{"formula": "lanthanum sulfide (La2S3)", "sg": "Ia-3, #206", "observed": "La2S3 (phase not stated): formation enthalpy = -296 kcal/mol (298 K)", "xc": "r²SCAN+rVV10", "formation enthalpy [eV/atom]": -2.5}
{"formula": "Heusler AlZrPd2", "xc": "r2SCAN", "remark": "has imaginary modes", "largest imaginary phonon frequency [cm^-1]": -16, "phonon cutoff frequency [cm^-1]": 274}
{"formula": "TiS2", "sg": "R-3m", "case": "at 3 GPa", "observed": "TiS2 (P-3m1): band gap = 0.3 eV (give or take 0.1, an indirect gap, at an unstated temperature, by angle-resolved photoemission, on a nearly stoichiometric sample)", "xc": "LDA", "calculated band gap [eV]": 0.0}
{"formula": "NbTaB3", "sg": "Amm2, #38", "xc": "r2SCAN", "mean atomic volume [Å³/atom]": 10}
{"formula": "Al2Ta2Hf", "sg": "P4/mbm, #127", "xc": "r2SCAN", "interband contribution to ε2 at 0.5 eV": 24, "interband contribution to ε2 at 0.75 eV": 23, "interband contribution to ε2 at 1 eV": 24, "interband contribution to ε2 at 1.25 eV": 17, "interband contribution to ε2 at 1.5 eV": 16, "interband contribution to ε2 at 2 eV": 14}
{"formula": "LiCu2F4", "sg": "P21/m", "xc": "r2SCAN", "electron band mass [m0]": 9.10}
{"formula": "AmTl5S4", "sg": "C2/m, #12", "xc": "r²SCAN+rVV10", "saturation magnetization [T]": 0.24, "degree of spin polarisation at the Fermi energy [%]": 100}
{"formula": "α′-InAg3", "xc": "PET-OMat-S (machine-learned potential)", "lowest q = 0 optical phonon frequency ν_opt (minus sign if imaginary) [cm^-1]": 84.50}
{"formula": "Cu2MgSiSe3S", "sg": "Cm", "case": "P on Si's site", "xc": "HSE06", "trap level Et − Ev (0/+) [eV]": 1.35, "trap depth Ec − Et (0/+) [eV]": 0.87, "trap level Et − Ev (−/0) [eV]": 1.52, "trap depth Ec − Et (−/0) [eV]": 0.70}
{"formula": "ordered Ge0.5Si0.5O2", "sg": "I-4, #82", "xc": "r2SCAN", "remark": "signs depend on the cell's orientation", "r63 (ionic) [pm/V]": -0.42, "r41 (ionic) [pm/V]": -0.33, "r51 (ionic) [pm/V]": 0.61, "r13 (ionic) [pm/V]": 0.40}
{"formula": "HfNiPd6", "sg": "P4/mmm", "xc": "r2SCAN", "mean atomic volume [Å³/atom]": 15}
{"formula": "ZnCu3Y", "sg": "I4mm, #107", "xc": "r2SCAN", "electric field gradient (EFG) Vzz at yttrium nuclei [×10²¹ V/m²]": 3.12, "Y-site field-gradient asymmetry parameter": 0.00, "electric field gradient (EFG) Vzz at zinc nuclei [×10²¹ V/m²]": -2.38, "Zn-site field-gradient asymmetry parameter": 0.00, "Zn NQCC (absolute value) [MHz]": 7.02, "maximum zinc nuclear quadrupole resonance (NQR) frequency [MHz]": 2.10}